DFT results

## YPd intermetallic (Cmcm), uniaxially strained by +1.2% along [010]
HSE06 hybrid DFT results
average volume per atom: 22.5 Å3/atom

## indium aluminum arsenide (InAl₃As₄) (P2/c)
r2SCAN meta-GGA results
density of states within about 0.4 eV of the Fermi energy: 0.384 states/eV per atom

## magnesium indium aluminum telluride (MgInAlTe₄) (I4̄), Sc substitutional on Mg (ScMg)
HSE06 hybrid DFT results
transition level ε(+1/0) measured from the VBM: 1.70 eV
donor ionization energy (+1/0): 0.48 eV
acceptor ionization energy (0/-1): 1.91 eV
transition level ε(0/-1) measured down from the CBM: 0.27 eV

## Sr₅In intermetallic (C2/m)
r2SCAN meta-GGA results
modulus of rigidity (G): 9.9 GPa
Young's modulus of elasticity: 24.2 GPa
ν: 0.22
ρ_calc: 3.15 g/cm³
modulus of hydrostatic compression: 14.4 GPa
universal anisotropy index A^U: 1.3

## NdTbCu₂O₂Se₂ (P4mm)
r2SCAN meta-GGA results
average volume per atom: 17.0 Å3/atom

## C₉H₁₁NO₃S (P1̄)
r²SCAN+rVV10 results
valence-band separation Ev1 − Ev2: 0.43 eV

## Li3AlGeO5 (Pna21)
r2SCAN meta-GGA results
Bader volume averaged over Li sites: 3.0 Å3
Bader volume averaged over Al sites: 3.5 Å3
Bader volume averaged over Ge sites: 7.8 Å3
Bader volume averaged over O sites: 16.6 Å3

## Ti4NbCo (C2/m)
r²SCAN+SOC results
Co orbital magnetic moment (spin quantization axis along b): 0.046 μB

## AgZn2MnS4 (I-42m)
r²SCAN+SOC results
Ag orbital magnetic moment (spin quantization axis along c): 0.008 μB
Ag orbital magnetic moment (spin quantization axis along a): 0.018 μB

## AlP(110) deposited on LaRhO₃(100)
r²SCAN+rVV10 with HSE06 band edges results
barrier height for holes going from AlP to LaRhO₃: 0.48 eV
barrier height for electrons going from LaRhO₃ to AlP: 0.60 eV

## RbVCl3 (P63/mmc)
r2SCAN meta-GGA results
remark: not the ground state
average volume per atom: 26.5 Å3/atom
experiment: volume = 25.77 Å³/atom (diffraction)

## lithium iridium silicide (Li₂IrSi₃) (P6₃/mmc)
r2SCAN meta-GGA results
phonon cutoff energy: 69 meV

## CsTl₂AsO₄ (Imm2)
r2SCAN meta-GGA results
electric field gradient Vzz at Cs: 5.52 ×10²¹ V/m²
EFG asymmetry parameter η at the Cs site: 0.73
magnitude of the Cs quadrupole coupling constant: 0.458 MHz
highest pure quadrupole resonance frequency of cesium: 0.092 MHz
electric field gradient Vzz at Tl: -9.86 ×10²¹ V/m²
EFG asymmetry parameter η at the Tl site: 0.45

## ZnSiO₃ ilmenite
r2SCAN meta-GGA results
BTE-calculated LTC along the a axis at 300 K using r2SCAN: 14.60 W/(m·K)
r2SCAN lattice thermal conductivity κL in the b direction at 300 K from the phonon Boltzmann equation: 14.60 W/(m·K)
lattice contribution to the c-axis thermal conductivity at 300 K from Boltzmann transport theory at the r2SCAN level: 8.47 W/(m·K)
mean free path above which phonons carry half of the heat at 300 K (Boltzmann transport, r²SCAN): 47.6 nm
κL (avg., isotopically pure, 300 K, r2SCAN-BTE): 12.86 W/(m·K)
four-phonon contribution to the total scattering rate of heat-carrying phonons at 300 K (BTE, r2SCAN): 8.4 %

## calcium silver sulfide (CaAg₂S₂) (I4₁/amd)
DFT (PBEsol) results
remark: doubtful
directionally averaged hole effective mass (harmonic mean): 0.328 m₀

## potassium sodium mercury arsenide (K₂Na₂HgAs₂) (R3̄m)
HSE06 hybrid DFT results
lowest optical-branch frequency at the BZ center (negative for an imaginary mode): 34.29 cm^-1

## orthorhombic BaSi2 (Pnma), holes
r²SCAN+SOC results
remark: The undoped crystal's own electrons and holes change the coefficient by 10 μV/K or more up to 10¹⁸ per cm³ at 900 K, and the second set's often at heavier doping and lower temperature too. Those values hang on the gap, and on giving electrons and holes the same relaxation time. r2SCAN usually makes a gap too narrow. HSE06 gives these bands a gap of 1.28 eV
thermopower at 900 K for a doping level of 1e+18 cm⁻³: 431 μV K⁻¹
thermopower at 900 K for a doping level of 1e+19 cm⁻³: 479 μV K⁻¹
thermopower at 900 K for a doping level of 1e+20 cm⁻³: 289 μV K⁻¹
thermopower at 900 K for a doping level of 1e+21 cm⁻³: 115 μV K⁻¹

## Rb3TaTe4 (I-43m), +2.4% biaxial strain in the (001) plane
HSE06 hybrid DFT results
ρ_calc: 4.261 g/cm³
mean NN distance: 3.020 Å
shortest Te nearest-neighbour distance: 2.618 Å
d_max from Te to its first coordination shell: 2.618 Å
(001) out-of-plane strain: -0.691 %

## Zr3InN (Cmcm)
r2SCAN meta-GGA results
Drude plasma energy: 3.6 eV
Fermi velocity vF (rms): 0.44 ×10⁶ m/s
spin-summed density of states at the Fermi energy: 0.46 per eV per atom
electron-phonon coupling parameter λep: 0.34
transport e-ph coupling strength (λtr): 0.37
energy below which phonons contribute 50% of the transport coupling constant λtr: 19 meV

## La₃Pt₂AgIn₃ intermetallic (P6̄2m)
r2SCAN meta-GGA results
modulus of rigidity (G): 32.9 GPa
Young's modulus of elasticity: 87.2 GPa
ν: 0.33
ρ_calc: 9.46 g/cm³
modulus of hydrostatic compression: 82.8 GPa
universal anisotropy index A^U: 0.84

## InVF3 (C2/m)
r²SCAN+U+rVV10 results
stiffness coefficient c46: 1.5 GPa

## Cu₃AsSeS₃ (Ama2)
MACE-MPA-0 (machine-learned potential) results
average volume per atom: 19.4 Å3/atom

## Cs₂K₃AuO₂Te (P4̄m2), keeping the K₃Rb₂AuO₂Te lattice
r2SCAN meta-GGA results
remark: doubtful
directionally averaged hole effective mass (harmonic mean): 1.546 m₀

## Y₂ScZn₆ intermetallic (P6/mmm)
r2SCAN meta-GGA results
imaginary part of the dielectric constant due to interband transitions at 3 eV: 6.7
imaginary part of the dielectric constant due to interband transitions at 5 eV: 9.4

## BaMgPd intermetallic (P4/nmm)
r2SCAN meta-GGA results
N(EF): 0.30 per eV per atom

## MgIrTlH6 (P312)
r2SCAN meta-GGA results
electric field gradient Vzz at H: 1.23 ×10²¹ V/m²
EFG asymmetry parameter η at the H site: 0.30
magnitude of the H quadrupole coupling constant: 0.085 MHz
highest pure quadrupole resonance frequency of hydrogen: 0.070 MHz

## C₈H₁₂O₄S (P2₁)
r²SCAN+rVV10 results
E_above_hull: 197 meV/atom
atomization energy per atom: 4.53 eV atom⁻¹
ρ_calc: 1.54 g/cm³

## fcc Ca (Fm-3m), +3% uniaxial strain along [111]
DFT-LDA results
average volume per atom: 38.7 Å3/atom
experiment: unstrained Ca (Fm-3m): volume = 43.63 Å³/atom (299 K, diffraction)

## SrB₂S₄ (R3̄), conduction electrons
r²SCAN+SOC results
thermopower at 600 K for a doping level of 1e+18 cm⁻³: -745 μV K⁻¹
thermopower at 600 K for a doping level of 1e+19 cm⁻³: -546 μV K⁻¹
thermopower at 600 K for a doping level of 1e+20 cm⁻³: -348 μV K⁻¹
thermopower at 600 K for a doping level of 1e+21 cm⁻³: -153 μV K⁻¹

## W₂OF₈ (P1)
r²SCAN+U+rVV10 results
vibrational free energy at 50 K: 58 meV/atom
vibrational free energy at 100 K: 55 meV/atom
vibrational free energy at 200 K: 41 meV/atom
vibrational free energy at 298 K: 18 meV/atom
vibrational free energy at 600 K: -88 meV/atom
vibrational free energy at 1000 K: -284 meV/atom

## MgRh₄Ga₃ intermetallic (R3̄m)
r2SCAN meta-GGA results
calculated band gap: 0.00 eV

## C₁₆H₁₆N₂O₃S (P1̄)
r²SCAN+SOC results
valence-band spin splitting: 0.00 meV
valence-band spin-splitting strength αv: 0.00 eV Å
spin-orbit-induced spin splitting in the conduction band: 0.00 meV
spin-splitting strength α in the conduction band: 0.00 eV Å